Calculations on Cl3I2Nb (Pmn2_1, no. 31) with HSE06 yield a calculated minimum direct band gap of 2.49 eV.
With LDA, we obtain for a neutral Cu_i center in zinc blende magnesium telluride (periodic cell with 32 atoms) a largest displacement of a host atom of 0.039 Å.
With r2SCAN, we obtain for Na3PSe4 (sodium tetraselenophosphate) (P-42_1c, no. 114) a magnetization M of 0.00 μB per atom.
Calculations on barium manganese zinc arsenide (BaMnZnAs2) (P4/nmm, no. 129) with r2SCAN+rVV10 yield a ΔH_f of -0.91 eV/atom.
Calculations on ZnGa2Se4 (zinc selenogallate) (I-4, no. 82) (cell parameters taken from ZnGa2S4) with PBE yield a m_h* (harmonic average over directions) of 0.251 m₀.
Calculations on TiSnS4 (I-4) with PBE yield a m_e* of 0.67 m₀.
With WC, we obtain for TlPbI3 (thallium lead triiodide) (Cmcm, no. 63) a calculated bandgap energy of 1.93 eV. In the lab, TlPbI3 (Cmcm) shows a band gap of 2.17 eV (single crystal, UV-vis-IR absorption spectroscopy).
With PBEsol, we obtain for intermetallic CaZn2Al2 (I4/mmm, no. 139) a logarithmically averaged phonon energy ħω_log of 18.6 meV and a λ⟨ω²⟩ of 163 meV².
Calculations on the (100) facet of α-arsenic(III) telluride (C2/m, no. 12) (13.9 Å thick film) with HSE06@PBE yield a VBM depth below vacuum of 5.06 eV.
With PBEsol, we obtain for rhombohedral Al4C3 (R-3m) (+0.75% uniaxial strain along [0001]) a lowest zone-center optical phonon frequency (negative if imaginary) of 166.8 cm-1, a mean phonon thermal conductivity κ_ph at a temperature of 300 K of 25.47 W/m·K, an in-plane (⊥ c) lattice thermal conductivity at room temperature of 26.45 W/m·K, a κ_L along the c axis at room temperature of 23.51 W/m·K and an isotopically pure lattice thermal conductivity κ_pure at room temperature, averaged over x, y and z of 25.52 W/m·K.
Calculations on intermetallic WMo (P2_1/m, no. 11) (cell parameters taken from TiMo) with r2SCAN yield an electronic DOS in a window of about ±0.2 eV centered on the Fermi energy of 0.484 states/eV per atom, a mean Fermi velocity ⟨v_F⟩ of 7.532 10⁵ m/s, a polarization-averaged intraband plasma energy of 7.776 eV and a mean ρ_0 × λ over crystal directions of 7.596 10⁻¹⁶ Ω m².
With PBEsol, we obtain for zinc blende beryllium sulphide (F-43m, no. 216) (uniaxially strained by +1% along [110], zero transverse strain) an energy relative to the unstrained structure of 0.693 meV atom⁻¹ and a uniaxial stress (tension positive) of 1.904 GPa.
With BLYP, we obtain for rutile stannic oxide (P4_2/mnm, no. 136) (starting from the rutile prototype) a ΔH_f of -1.64 eV/atom. When it is measured, the formation enthalpy is -580.7 kJ/mol (tetragonal, 298 K).
With r2SCAN, we obtain for intermetallic Os2MnAl (Fm-3m, no. 225) a magnetization M of 0.00 μB per atom.
Calculations on lithium beryllium phosphide (LiBeP) (P4/nmm, no. 129) with PBE yield a calculated minimum direct band gap of 1.60 eV.
With r2SCAN+rVV10, we obtain for Cl6OSW (C2, no. 5) a ρ of 3.32 g/cm³, an energy above the lowest-energy combination of other phases of 47 meV atom⁻¹ and a cohesion energy of 3.49 eV/atom.